| compound | space group | system | lab value | theory | volume [Å³/atom] |
|---|---|---|---|---|---|
| Sc3InAl2N6 | Amm2 | +2.4% uniaxial strain along [010] | - | HSE06 hybrid DFT | 10.8 |
| Sc₃SbTe₃ | Pmmm | - | - | r2SCAN meta-GGA | 28.7 |
| CsNbMoO₆ | P3 | - | - | r2SCAN meta-GGA | 17.9 |
| TlY₂Ta₃O₁₂ | P2/c | - | - | r2SCAN meta-GGA | 12.6 |
| titanium(II) oxide (TiO) | R3̄ | - | TiO (Fm-3m): volume 9.89 Å³/atom (diffraction) | r2SCAN+U | 11.1 |
| RhZn₃As₃ | P1 | - | - | r2SCAN+rVV10 | 18.3 |
| BaSrIrO4 | I4mm | - | - | r2SCAN meta-GGA | 14.6 |
| C15 ZrZn2 | Fd-3m | - | volume 16.86 Å³/atom (diffraction) | rev-vdW-DF2 | 16.5 |